DFT results

DFT-r2SCAN run on Pd₁₃P₂ (P1̄, no. 2) finished: heat of formation = -0.27 eV atom⁻¹
r2SCAN+U+rVV10 run on Mn₂SnBr₆ (C2/m, no. 12) finished: energy above the hull (EAH) = 30 meV atom⁻¹, calculated density = 4.44 g cm⁻³, ΔH_f (incl. SOC) = -1.080 eV atom⁻¹
r2SCAN with HSE06 band edges run on K₂AgSb₃O₉ (Pn3̄, no. 201), F(O), Wyckoff site 12f, x = 0.61, y = 0.25, z = 0.25, optimal growth conditions for forming this defect (remark: further charges may be stable) finished: energy of formation for net charge +1 with the electron chemical potential at the VBM = -1.22 eV, energy of formation for net charge -1 with the electron chemical potential at the VBM = 4.29 eV
r2SCAN+rVV10 with HSE06 band edges run on BaF₂(110)/Ti(0001) interface finished: electron injection barrier = 1.60 eV
r2SCAN+U run on Fe₃O₄F₂ (C2/m, no. 12) finished: hole mass along the b-axis = 0.66 m0, hole effective mass at 6° from the a axis = 1.4 m0, hole effective mass m_h* at 6° from the (001) normal = 5.5 m0
a dielectric-dependent hybrid + SOC run on SrTiO₃/BiAl₀.₂₅Sc₀.₇₅O₃ heterojunction, coherently strained to (001)-oriented KTaO₃ (remark: this method failed a lab check: barrier for electrons) finished: conduction band discontinuity ΔE_c (positive if higher in the second layer) = 0.324 eV
DFT-HSE06 run on MgCd2PbSSe3 (Pm), on the lattice of MgCd2HgSSe3 finished: mean NN distance = 2.535 Å, average nearest-neighbor distance at the 4-coordinate Pb site = 2.790 Å
r2SCAN+rVV10 run on Cs₄K₃BaCl₈ (R3̄m, no. 166) finished: ε_1 at 633 nm = 1.8, optical dielectric constant (imaginary part, 633 nm) = 0.16
r2SCAN+D3(BJ) run on Hf2SnS2Se4 (P3m1), +1% uniaxial strain along [11-20] finished: lowest optical phonon frequency at Γ (imaginary shown as negative) = 17.19 1/cm
r2SCAN+D3(BJ)-ATM+SOC run on La2GaN3 (C2/c), (001) surface, 17.8 Å film finished: surface electron affinity (EA) = 2.05 eV
DFT-r2SCAN run on SrAuZnSn₂ (I4̄m2, no. 119) finished: Sr 4d partial density of states at the Fermi level per eV per Sr atom = 0.24, Au 5d partial density of states at the Fermi level per eV per Au atom = 0.078, Zn 3d partial density of states at the Fermi level per eV per Zn atom = 0.008, Sn 5s partial density of states at the Fermi level per eV per Sn atom = 0.028, Sn 5p partial density of states at the Fermi level per eV per Sn atom = 0.31
Boltzmann equation in r2SCAN run on Ga₄Cr₂O₉ (P3̄c1, no. 165), temperature: 300 finished: mean ratio of phonon line width to phonon frequency at 300 K (DFT-BTE, r2SCAN) = 1.44 %, fractional contribution of intermode tunnelling to κ_ph at T = 300 K from the phonon Boltzmann equation in r2SCAN = 4.61 %
r2SCAN+rVV10 run on Mg(NO₃)₂·2H₂O (P2₁/c, no. 14) finished: elastic stiffness constant C44 = 23.8 GPa, elastic stiffness constant C55 = 26.4 GPa, elastic stiffness constant C66 = 14.4 GPa, elastic stiffness constant C15 = 5.2 GPa, elastic stiffness constant C25 = -0.9 GPa, elastic stiffness constant C35 = 2.4 GPa
DFT-HSE06 run on Li2TiO3 (Immm) finished: volume = 8.5 Å³ per atom [experiment: Li2TiO3 (C2/c): volume 8.86 Å³/atom (diffraction)]
DFT-r2SCAN run on MgPdPtCu (F4̄3m, no. 216) finished: unscreened free-electron (Drude) plasma energy = 5.79 eV, lowest plasmon energy = 15.79 eV, plasmonic quality factor −ε_1/ε_2 at 633 nm = 0.49, solar absorptivity of the opaque material = 36 %, luminous transmittance T_lum for a 10 nm thin film = 27 %, mean imaginary dielectric constant ε₂ due to interband transitions at wavelengths of 800 to 2500 nm = 29
r2SCAN+rVV10 run on Ba₂Sr₂Sb₂S (I4/mmm, no. 139) finished: bulk modulus K = 36 GPa
AM05 run on cubic hafnium(IV) nitride finished: calculated energy gap = 1.03 eV [experiment: band gap 1.8 eV (cubic (c-Hf3N4))]
DFT-r2SCAN run on Ir₄AlB₃ (Pmmm, no. 47) finished: calculated density = 15 g cm⁻³
PBEsol+DMFT run on La₂NiCuSi₄ (Amm2, no. 38), ε_biax = -1.2% in the (001) plane finished: largest persistent d-electron local moment in the paramagnet = 0.034 μ_B, largest instantaneous d-shell moment m_inst = 0.981 μ_B, mass enhancement m*/m = 1.044
DFT-r2SCAN run on ZnBeTe₂ (I4̄2d, no. 122) finished: calculated energy gap = 2.38 eV
optB88-vdW run on Y₃RuTl₃Ge₂ (P6̄2m, no. 189) finished: heat of formation = -0.37 eV atom⁻¹
DFT-r2SCAN run on CuAl₂PN₄ (I4̄2m, no. 121), (101) slab finished: surface energy σ = 2.31 J m⁻²
DFT-r2SCAN run on Pd6Pt2Sn (C2/m) finished: elastic stiffness constant C46 = 1.5 GPa
DFT-r2SCAN run on MgAg₂Cu (I4/mmm, no. 139) finished: lowest optical phonon frequency at Γ (imaginary shown as negative) = 89.53 1/cm
DFT-r2SCAN run on half-Heusler ZrCoBi, absolute temperature 300 K finished: ω at 50% κ_ph accumulation = 71 1/cm, ω at 90% κ_ph accumulation = 162 1/cm
r2SCAN+D3(BJ) run on BiSb₃S₂Se₄ (Pm, no. 6) finished: mean nearest-neighbour (NN) distance of antimony for a coordination number of 6 = 2.886 Å, mean nearest-neighbour (NN) distance of bismuth for a coordination number of 6 = 2.944 Å
DFT-r2SCAN run on Y₆Co₂Pt (Immm, no. 71) finished: net spin moment = 0.01 μ_B/atom
DFT-r2SCAN run on Al2Ge2O7 (C2/c) finished: conduction-band density of states effective mass = 0.41 m0, density of states effective mass of holes m_dh = 6.79 m0, minimum energy separation to the next conduction band for states near the CBM = 1.86 eV, minimum directional electron effective mass = 0.39 m0, electron effective mass in the heaviest direction = 0.43 m0, splitting between the spin-up and spin-down conduction band minima = 0.00 eV
DFT-r2SCAN run on Ba3AgAl4 (Pmmn) finished: average Bader charge of Ba = 1.16 e, average Bader charge of Ag = -1.36 e, average Bader charge of Al = -0.53 e
DFT-r2SCAN run on CaMgSn₆ (P4/mmm, no. 123) finished: imaginary part of the interband dielectric function at 0.5 eV = 216, imaginary part of the interband dielectric function at 0.75 eV = 176, imaginary part of the interband dielectric function at 1 eV = 85, imaginary part of the interband dielectric function at 1.25 eV = 55, imaginary part of the interband dielectric function at 1.5 eV = 34, imaginary part of the interband dielectric function at 2 eV = 16
DFT-r2SCAN run on Ti3GaC2 (P63/mmc) finished: ρλ along the worst axis = 62.6 ×10⁻¹⁶ Ω m²
r2SCAN+rVV10 run on Ba₇InBi₂O₂ (I4/mmm, no. 139) finished: Bi 6s orbital occupancy per atom = 1.8, occupied Bi 6s band centre relative to E_F = -10.22 eV, Bi 6p orbital occupancy per atom = 4.8, occupied Bi 6p band centre relative to E_F = -1.75 eV, O 2p orbital occupancy per atom = 5.3, occupied O 2p band centre relative to E_F = -3.62 eV